DFT results

Task: estimate the r2SCAN result for TiPd6Hg [P4/mmm, #123].
Answer: volume 15 Å³ per atom

Task: estimate the r2SCAN result for BaMgGa4 [P6/mmm].
Answer: hyperbolic bandwidth 0.00 eV and mean imaginary dielectric constant ε₂ due to interband transitions at wavelengths of 800 to 2500 nm 28

Q: What does r2SCAN+rVV10 give for Na3Nd2AcTe6 [C2/m, #12] (remark: 4f levels left out)?
A: The formation energy relative to the convex hull is 4 meV atom⁻¹, the mass density is 5.49 g/cm^3 and the formation energy per atom including spin-orbit coupling is -1.582 eV atom⁻¹.

Task: estimate the r2SCAN+rVV10 result for PuI2Br [Immm, #71].
Answer: hole effective mass along b 2.2 m0, hole eff. mass (a direction) 8.0 m0 and c-axis hole effective mass 35 m0

Q: What does r2SCAN with HSE06 band edges give for Si replacing vanadium (Si_{V}) in Ag2VO2(AsO4) [P-1, #2]?
A: The E_ZPL (electron capture, initial charge 0) is 1.59 eV, the Franck–Condon shift for electron capture at charge 0 is 0.54 eV, the average vibrational quantum for electron capture by a centre of charge 0 is 62 meV, the classical activation energy for non-radiative electron capture by a centre of charge 0 is 0.52 eV, the luminescence band maximum for radiative capture of an electron by the defect with charge 0 is 1.05 eV and the FWHM at 300 K of the luminescence from electron capture by a centre of charge 0 is 0.47 eV.

Q: What does r2SCAN give for Ni3Zn2 [R-3m, #166]?
A: The lightness (L*) is 79, the colour parameter a* is -1, the CIE b* is 10 and the colour coordinate C* (CIELAB) is 10.

Q: What does rVV10 give for an isolated sheet of SbS2 [C2/m, #12] (number of layers: 2)?
A: The cleavage energy Ecl is 0.5 J m-2.

Task: estimate the rVV10 result for a sheet of In5GaSe3S3 [Cm] (1 layer).
Answer: cleavage energy Ecl 0.3 J m-2

Q: What does r2SCAN give for Pr6Fe13Hg [I4/mcm, #140]?
A: The number of interstitial electrons per formula unit is 0.02.

Q: What does r2SCAN give for Pd2AuTl [P4/mmm, #123]?
A: The modulus of rigidity (G) is 45 GPa and the Young's modulus E is 122 GPa.

Q: What does r2SCAN give for In6S7 [P2_1/m, #11]?
A: The average second-order on-site IFC of In atoms is 100 N/m and the average second-order on-site IFC of S atoms is 101 N/m.

Q: What does GW (G0W0 from PBE) give for Ge2SSe [Pmn2_1, #31] (biaxially strained by +0.8% in the (010) plane)?
A: The calculated band gap Eg is 1.4 eV.
In experiments on unstrained Ge2SSe (alloy, Pnma), the band gap is 1.28 eV (optical absorption).

Task: estimate the r2SCAN result for Sc2ZrZn [P4/mmm, #123].
Answer: imaginary part of the interband dielectric function at 3 eV 12 and imaginary part of the interband dielectric function at 5 eV 5.4

Task: estimate the r2SCAN with HSE06 band edges result for Ni replacing W (Ni_{W}) in La2WO6 [Pmn2_1, #31] (Wyck. 4b, frac. coords. 0.17 0.73 0.99) (remark: further charges may be stable).
Answer: FWHM at 300 K of the luminescence from electron capture by a centre of charge 0 0.60 eV

Task: estimate the r2SCAN+rVV10 result for C14H14N2Na2O5 [Pc].
Answer: stiffness matrix element C46 0.2 GPa

Task: estimate the r2SCAN+rVV10 result for NaTlAc2Te4 [P2/m].
Answer: Na-projected ⟨ωph⟩ 97 1/cm, Tl-projected ⟨ωph⟩ 47 1/cm, Ac-projected ⟨ωph⟩ 76 1/cm and Te-projected ⟨ωph⟩ 86 1/cm

Q: What does r2SCAN give for MoRh3Al2 [P4/mmm, #123]?
A: The volume is 14 Å³ per atom.

Q: What does r2SCAN+rVV10 give for I-42d CuPN2(101) on P-4m2 InGaSb2(001) [zincblende (100)]?
A: The shortest interfacial contact distance is 1.94 angstrom.

Q: What does PBEsol give for K2SnF6 [P-3m1, #164]?
A: The total (electronic + ionic) dielectric constant is 9.

Q: What does r2SCAN give for NiB [Cmcm, #63]?
A: The bulk modulus B is 278 GPa.

Q: What does r2SCAN give for Ti4Sn2CP [P-3m1, #164]?
A: The formation energy from the elements is -0.8 eV atom⁻¹.

Task: estimate the r2SCAN result for Y2NiRh3As4 [P-4m2, #115].
Answer: average Bader charge of Y 1.78 e, average Bader charge of Ni -0.03 e, average Bader charge of Rh -0.66 e and average Bader charge of As -0.39 e

Task: estimate the r2SCAN result for Y5Au4Al [P4/mmm, #123].
Answer: volume 23 Å³ per atom

Task: estimate the r2SCAN result for ScZrInGa [P4mm].
Answer: main component Vzz of the EFG tensor at Ga -9.96 ×10²¹ V/m², Ga-site field-gradient asymmetry parameter 0.00, unsigned quadrupole coupling constant (QCC) of Ga 41.2 MHz and position of the highest-frequency peak in the gallium NQR spectrum 20.6 MHz